Computed values

compound & space group & system & theory & result & expt. \\
\hline
cubic LaMn$_{7}$O$_{12}$ & - & u: 10.0, double counting: following, kelvin: 600 & PBEsol+DMFT at 600 K with U = 10 eV, paramagnetic & paramagnet's gap by DMFT 0.0 eV; paramagnet's largest lasting local moment along one axis by DMFT 4.0 μB; largest instantaneous local moment along one axis by DMFT 4.05 μB & - \\
Mn$_{2}$O$_{3}$ & R$\bar{3}$ & double counting: fixed, kelvin: 600 & PBEsol+DMFT at 600 K with a fixed double counting, paramagnetic & paramagnet's gap by DMFT 0.0 eV; paramagnet's largest lasting local moment along one axis by DMFT 3.9 μB; largest instantaneous local moment along one axis by DMFT 4.05 μB & Mn2O3 (ζ, perovskite, P-1): band gap = 0.45 eV (direct) \\
Fe3Ir3Ga2 & P-4m2 & double counting: fixed, kelvin: 600 & PBEsol+DMFT at 600 K with a fixed double counting, paramagnetic & paramagnet's gap by DMFT 0.0 eV; paramagnet's largest lasting local moment along one axis by DMFT 2.7 μB; largest instantaneous local moment along one axis by DMFT 2.89 μB & - \\
Ag$_{2}$RuNbO$_{6}$ & C2 & double counting: following, kelvin: 600 & PBEsol+DMFT at 600 K, paramagnetic & paramagnet's gap by DMFT 0.7 eV; paramagnet's largest lasting local moment along one axis by DMFT 2.3 μB; largest instantaneous local moment along one axis by DMFT 2.66 μB & - \\
LaCu3Fe4O12 & Im-3 & double counting: following, kelvin: 600 & PBEsol+DMFT at 600 K, paramagnetic & paramagnet's gap by DMFT 0.0 eV; paramagnet's largest lasting local moment along one axis by DMFT 4.2 μB; largest instantaneous local moment along one axis by DMFT 4.28 μB & - \\
FeGe2 & I4/mcm & double counting: fixed, kelvin: 600 & PBEsol+DMFT at 600 K with a fixed double counting, paramagnetic & paramagnet's gap by DMFT 0.0 eV; mass enhancement by DMFT 2.6; electronic heat capacity coefficient γ by DMFT, per formula unit 32.7 mJ/(mol K²); paramagnet's largest lasting local moment along one axis by DMFT 0.9 μB; largest instantaneous local moment along one axis by DMFT 1.90 μB & FeGe2 (I4/mcm): band gap = 0 eV (metallic, no gap) \\
CoF$_{3}$ & C2/c & double counting: following, kelvin: 600 & PBEsol+DMFT at 600 K with no U on the anions, paramagnetic & paramagnet's gap by DMFT 3.0 eV; paramagnet's largest lasting local moment along one axis by DMFT 3.7 μB; largest instantaneous local moment along one axis by DMFT 3.70 μB & - \\
Co$_{2}$ZnGe & Fm$\bar{3}$m & double counting: fixed, kelvin: 600 & PBEsol+DMFT at 600 K with a fixed double counting, paramagnetic & paramagnet's gap by DMFT 0.0 eV; mass enhancement by DMFT 1.5; electronic heat capacity coefficient γ by DMFT, per formula unit 9.9 mJ/(mol K²); paramagnet's largest lasting local moment along one axis by DMFT 0.2 μB; largest instantaneous local moment along one axis by DMFT 1.35 μB & - \\